Simulation summary

Ba₆ZrS₈ in Fm3̄m, #225, (210) surface plane, top layer S, then Ba₂ZrS₂, from the bulk band edges | HSE06 | surface IP 5.5 eV
double perovskite Ba₂CaIrO₆, (100) surface plane, top layer CaIrO₄, then O, from the bulk band edges | r2SCAN | surface IP 4.6 eV
CsBeNbSe₄ in I4̄, #82, (100) surface plane | r2SCAN | surface IP 5.8 eV
CuZn₂Ta₂N₅ in Cmc2₁, #36, (100) surface plane | r2SCAN | surface IP 5.0 eV
LiBaBi in P6₃/mmc, #194, (112̄0) surface plane, 9.9 Å thick layer | revTPSS | surface IP 3.1 eV
ordered ZnSnAs₁.₅P₀.₅ in C2, #5, (100) surface plane, top layer half a plane of As, then ZnSn, from the bulk band edges | HSE06 | surface IP 5.3 eV
PdTiF₆ in Fm3̄m, #225, (100) surface plane | r2SCAN | surface IP 8.3 eV
alpha-Zr₂N₂S, (112̄0) surface plane, 5.4 Å thick layer | LDA | surface IP 4.4 eV
beta-bismuth ferrite in Pnma, #62, (010) surface plane, top layer half a plane of BiO, then O, from the bulk band edges | HSE06 | surface IP 5.7 eV
PbS₃ in P2₁/m, #11, (100) surface plane, top layer Pb, then S, from the bulk band edges | r2SCAN+rVV10 | surface IP 4.8 eV
Ba₂LaFe₃O₉ in P3̄m1, #164, (101̄1) surface plane, top layer half a plane of FeO₂, then BaO, from the bulk band edges | HSE06 | surface IP 5.3 eV
GaZr2(PO4)3 in R-3c, (11-20) surface, ending in 2 O over half a plane of O, P, half a plane of O, 2 P, 2 O and 4 O, from the bulk band edges | r2SCAN | surface IP 10.6 eV
Ca3Zr5O13 in P-1, (104) surface | r2SCAN | surface IP 6.4 eV
BaSiSb₂ in I4̄2d, #122, (110) surface plane | r2SCAN+rVV10 | surface IP 3.7 eV
SiNBr in Pca2₁, #29, (010) surface plane | r2SCAN+rVV10 | surface IP 6.8 eV
Cd₄BeSe₅ in I4̄, #82, (110) surface plane, top layer half a plane of Se, then Cd, from the bulk band edges | HSE06 | surface IP 5.9 eV
AgInZrTe₃ in P2₁/m, #11, (010) surface plane, 8.2 Å thick layer | PBEsol | surface IP 5.0 eV
ordered In₀.₅Al₀.₅Cl₂ in Pnma, #62, (210) surface plane, top layer Cl, then Cl and Cl, from the bulk band edges | HSE06 | surface IP 7.4 eV
Ca₂PN₃ in Cmce, #64, (010) surface plane | r2SCAN | surface IP 2.3 eV
Ca3Cr3(PO4)4 in P-1, (010) surface, ending in O over O and Ca, from the bulk band edges | r2SCAN+U | surface IP 4.6 eV
Ra₂TeH₂, film, in (101) orientation,, ~8 Å thick, indexed on the ordered crystal's axes | PBEsol | IP 2.7 eV
3R-tungsten disulfide in R3m, #160, (0001) surface plane, top layer S, then W, from the bulk band edges | r2SCAN+rVV10 | surface IP 5.2 eV [experiment: WS2 (R3m): surface ionisation energy 5.74 eV (film, 1 layer)]
Ag2PdF4 in I4/mmm, (213) surface, ending in F (out of AgF2) over AgF (out of AgF2) and Pd, from the bulk band edges | HSE06 | surface IP 7.7 eV
ordered Hg₀.₄Cd₀.₄Zn₀.₂Te in I4̄m2, #119, (001) surface plane, top layer half a plane of Hg, then Te and Cd, from the bulk band edges | HSE06 | surface IP 5.2 eV